* Ru7B3 in P63mc: r2SCAN, at 300 K with vibrations volume at 300 K with vibrations by r2SCAN 11.42 Å³ per atom [lab value: volume 11.37 Å³/atom (diffraction)]
* fully lithiated graphite (LiC6): r2SCAN+rVV10, at 300 K with vibrations volume at 300 K with vibrations by r2SCAN 8.51 Å³ per atom